Computed values

Calculations on As2Cs3CuNa2 (P63/mmc) with r2SCAN+rVV10 yield a conduction-band density-of-states effective mass of 0.26 m₀, an effective conduction band density of states (300 K) of 3.4e+18 cm^-3, an energy difference between the first and second conduction bands of 0.39 eV, a hole effective mass m_p* of 2.1 m₀, a m*_DOS,h of 4.8 m₀ and an effective DOS N_v (T = 300 K) of 2.7e+20 cm^-3.

Calculations on AlSiS (R-3m) with r2SCAN+rVV10 shifted to the HSE06 gap yield a static index of refraction (electronic only) of 2.66, an electronic part of the relative permittivity (ε_el) of 7.05, an index of refraction at 589 nm of 2.88, a static electronic birefringence of 0.087, a birefringence Δn at 589 nm of 0.087 and a direct optical absorption onset E_onset at 1 μm⁻¹ of 2.80 eV.

Calculations on O12Ru4Sr (Im-3) with r2SCAN yield a modulus of rigidity (G) of 111 GPa and a Young's modulus of 244 GPa.

With r2SCAN, we obtain for BeRbS3Tm (Cmcm) (remark: 4f levels left out) a formation energy relative to the convex hull of 22 meV per atom and a ρ_calc of 4.14 g/cm^3.

With LDA, we obtain for the (110) facet of C3Ta2W (I4/mmm) (8.8 Å slab) a work function Φ of 4.21 eV.

Calculations on Bi3O4 (Fm-3m) with r2SCAN+rVV10 yield a ρ_calc of 8.04 g/cm^3, a decomposition energy ΔE_d (compound minus competing phases) of 330 meV per atom, an atomisation energy per atom of 3.67 eV per atom and a DOS at E_F of 0.36 per eV per atom.

With r2SCAN, we obtain for Ba4PdAg2 (C2/m) a single-crystal elastic constant C11 of 36.6 GPa, a single-crystal elastic constant C12 of 15.8 GPa, a single-crystal elastic constant C13 of 13.9 GPa, a single-crystal elastic constant C22 of 35.3 GPa, a single-crystal elastic constant C23 of 14.5 GPa and a single-crystal elastic constant C33 of 18.1 GPa.

Calculations on Co2MnSn (Fm-3m) with PBEsol+DMFT at 600 K with a fixed double counting yield a DMFT magnetic-ion character of the band-edge states (lesser of the two edge values, 0 if there is no gap or a broad band defines it) of 0.00 % and a mean persistent Mn moment (DMFT) of 3.56 μ_B.

With r2SCAN, we obtain for Mn2NiPtSb2 (R3m) a plasma energy ħω_p of 4.84 eV, a √⟨v_F²⟩ of 7.32 ×10⁵ m/s, a ρ·λ of 16.2 ×10⁻¹⁶ Ω m², an ω_p,min of 4.45 eV, a maximum plasma frequency of 5.02 eV and a resistivity–mean free path product along the best axis of 15.0 ×10⁻¹⁶ Ω m².

Calculations on Rh3PdZn4 (P4/mmm) with r2SCAN yield a σ_abs/V for a small spherical nanoparticle in water at λ = 400–700 nm of 20 μm²/μm³ and a σ_abs/V for a small spherical nanoparticle in water at λ = 700–1350 nm of 6.9 μm²/μm³.

With r2SCAN with HSE06 band edges, we obtain for a vacancy on the O sublattice in KO3P (P21/c) (4e site at (0.27, 0.55, 0.03), most favorable growth conditions for the defect) (remark: further charges may be stable) an energy of formation for net charge +2 with the electron chemical potential at the VBM of -4.75 eV, an energy of formation for net charge +1 with the electron chemical potential at the VBM of -1.17 eV and an energy of formation for net charge 0 with the electron chemical potential at the VBM of 0.89 eV.

With LDA, we obtain for NbAg4 (I4/m) (remark: without LO-TO splitting) a maximum zone-center phonon frequency (no LO-TO splitting) of 203 cm-1.

With AM05+U, we obtain for O3PbV (P21/m) a total magnetic moment per atom of 0.20 μB/atom.

Calculations on Au5CaIn (I-4m2) with r2SCAN yield an average Ca Bader charge of 1.49 e, an average Au Bader charge of -0.47 e and an average In Bader charge of 0.87 e.

Calculations on a Mg-on-Al substitution in mullite-type Al4Bi2O9 (reduced coordinates (0, 0, 0.26), position 4e) with r2SCAN with HSE06 band edges (remark: further charges may be stable) yield a no. of unpaired electrons for defect charge 0 of 1 and a no. of unpaired electrons for defect charge -1 of 0.00.

Calculations on LaMgGa3O7 (Cmm2) with an estimate of Ce³⁺'s light (PBEsol ΔSCF and a learned potential's force constants) yield an estimated ΔE_Stokes(Ce³⁺) of 0.48 eV and an estimated FWHM of each of the two Ce³⁺ emission bands at 300 K of 293 meV.

With r2SCAN+SOC, we obtain for Li6Po2Se (I4/mmm) a magnitude of the valence-band spin splitting of 0.00 meV, a valence-band spin-splitting strength α_v of 0.00 eV Å, a magnitude of the conduction-band spin splitting of 0.00 meV and a spin-splitting strength α in the conduction band of 0.00 eV Å.

Calculations on ordered Mo0.5W2.5Pt (C2/m) with PBEsol yield a calculated E_gap of 0.00 eV.

With r2SCAN+rVV10, we obtain for ordered W0.5Mo0.5TeS (P-6m2) a σ_abs/V for a small spherical nanoparticle in water at λ = 400–700 nm of 6.2 μm²/μm³ and a σ_abs/V for a small spherical nanoparticle in water at λ = 700–1350 nm of 1.1 μm²/μm³.

Calculations on Ti6MnGa2 (P-62m) with r2SCAN yield an average Ti Bader charge of 0.94 e, an average Mn Bader charge of -2.23 e and an average Ga Bader charge of -1.69 e.

With r2SCAN, we obtain for Cs2Pt3Se4 (Fmmm) an electronic part of the relative permittivity at the r²SCAN level of 6.23.

Calculations on Sn on In's site in Y2ScInS6 (R3) with DD-RSH-CAM yield a transition level ε(1+/0) measured from the VBM of 1.99 eV, a transition level ε(1+/0) measured down from the CBM of 1.09 eV, a transition level ε(0/1-) measured from the VBM of 2.00 eV and a transition level ε(0/1-) measured down from the CBM of 1.09 eV.

With PBEsol, we obtain for GaLaN2 (P3121) an electron band mass of 0.92 m₀.

With r2SCAN, we obtain for the (110) surface of Ti2FeIn (P4/mmm) (8.2 Å film) a D(E) averaged from about 0.2 eV below to about 0.2 eV above E_F of 0.888 states/eV per atom.

With r2SCAN, we obtain for ordered In0.6Al0.4P0.6Sb0.4 (R3m) a volume per atom of 27.1 Å3/atom.

With r2SCAN+U, we obtain for CoCr4MgO8 (I-4m2) a total magnetic moment per atom of 0.00 μB/atom.

Calculations on conduction-band electrons in ordered ZnSnSb0.5P1.5 (C2) with HSE06+SOC yield a thermoelectric power at 300 K and a carrier density of 1e+18 cm⁻³ of -217 uV/K, a thermoelectric power at 300 K and a carrier density of 1e+19 cm⁻³ of -93 uV/K and a thermoelectric power at 300 K and a carrier density of 1e+20 cm⁻³ of -62 uV/K.

Calculations on Mg2Pd (Fd-3m) with r2SCAN yield a total magnetic moment per atom of 0.00 μB/atom.

Calculations on Pd2Pt3V3 (Immm) with r2SCAN yield a single-crystal elastic constant C44 of 125 GPa, a single-crystal elastic constant C55 of 124 GPa and a single-crystal elastic constant C66 of 131 GPa.

Calculations on Pd3Pb (Pm-3m) (double counting: fixed, bands: r2scan, kelvin: 600) with r2SCAN+DMFT at 600 K with a fixed double counting yield a DMFT magnetic-ion character of the band-edge states (lesser of the two edge values, 0 if there is no gap or a broad band defines it) of 0.00 %.

With r2SCAN, we obtain for ordered Mg0.75Zn0.25O (R-3m) (-0.8% uniaxial strain parallel to [1-100]) a volume per atom of 9.3 Å3/atom.

Calculations on Na2UO2(BO3) (Cmcm) with r2SCAN+U yield an electric field gradient V_zz at Na of -1.17 ×10²¹ V/m², a Na-site field-gradient asymmetry parameter of 0.95, a magnitude of e²qQ/h at the Na site of 2.93 MHz, a highest pure quadrupole resonance frequency of sodium of 1.67 MHz, an electric field gradient V_zz at B of 2.51 ×10²¹ V/m² and a B-site field-gradient asymmetry parameter of 0.06.